CsRb2BiF6 (#146)
functional: r2SCAN
volume: 23 Å³/atom

TlZnVO4 (R3)
functional: r2SCAN
volume: 18 Å³/atom

BaAlGeH (#156)
functional: PBE+D3(BJ)
volume: 21 Å³/atom
measured: volume = 21.32 Å³/atom (300 K, diffraction)

MnFePt2 (I4/mmm)
functional: r²SCAN+rVV10
volume: 14 Å³/atom

monoclinic As2Se3 (P21/c)
functional: r²SCAN+rVV10
volume: 26 Å³/atom
measured: volume = 25.93 Å³/atom (diffraction)

Ni4TiSiO8 (#216)
functional: r²SCAN+rVV10
volume: 10 Å³/atom

LiYS2 (#166)
functional: PET-OMAD-S (machine-learned potential)
volume: 20 Å³/atom

Zn7Au2S8 (#216)
functional: r2SCAN
volume: 20 Å³/atom

Li2MgHg (#225)
functional: PBEsol
volume: 17 Å³/atom

NaTl2AlF6 (#225)
functional: r²SCAN+rVV10
volume: 14 Å³/atom

indium metal (#139), biaxial ε_∥ = +1.5%, (001) plane
functional: PBEsol
volume: 26 Å³/atom
measured: unstrained In (I4/mmm): volume = 26.14 Å³/atom (diffraction)

InAlNSb (#160)
functional: vdW-DF2
volume: 25 Å³/atom

Zr2N (#136)
functional: r2SCAN
volume: 16 Å³/atom

monoclinic CuF2 (P21/c)
functional: r2SCAN
volume: 11 Å³/atom
measured: volume = 11.57 Å³/atom (diffraction)

Cu3TaS4 (I-42m)
functional: PBEsol
volume: 18 Å³/atom

HfCl2 (Fm-3m)
functional: MACE-MPA-0 (machine-learned potential)
volume: 20 Å³/atom

NaLi2Bi (#225)
functional: PET-OMat-S (machine-learned potential)
volume: 22 Å³/atom

Fr3AuSn4 (#115)
functional: r2SCAN
volume: 47 Å³/atom

Be2AlB2 (#139)
functional: r2SCAN
volume: 8 Å³/atom

tetragonal rutile tin(IV) oxide
functional: r²SCAN+rVV10
volume: 12 Å³/atom
measured: volume = 11.92 Å³/atom (diffraction)

KLu2SbTe2 (#164)
functional: r2SCAN
volume: 32 Å³/atom

Pu2RuAg (#123)
functional: PBE
volume: 22 Å³/atom

WMnB (Pnma)
functional: r2SCAN
volume: 11 Å³/atom

barium fluorogermanate (#166)
functional: r2SCAN
volume: 14 Å³/atom
measured: volume = 13.63 Å³/atom (diffraction)

AgIrF6 (P-1)
functional: r2SCAN
volume: 14 Å³/atom

AgHgPd2Te2 (#99)
functional: r²SCAN+rVV10
volume: 21 Å³/atom

Cr2VWO8 (C2/m)
functional: PBE+U
volume: 11 Å³/atom

Al3NAs2 (#119)
functional: PBE
volume: 18 Å³/atom

SrCu4P2 (#166)
functional: r2SCAN
volume: 16 Å³/atom

Cu3Au-type NaPb3
functional: r2SCAN
volume: 29 Å³/atom
measured: volume = 29.13 Å³/atom (diffraction)

NbMnNi2 (#225)
functional: r2SCAN
volume: 13 Å³/atom

CaHf(H2PO2)6 (#148)
functional: r2SCAN
volume: 12 Å³/atom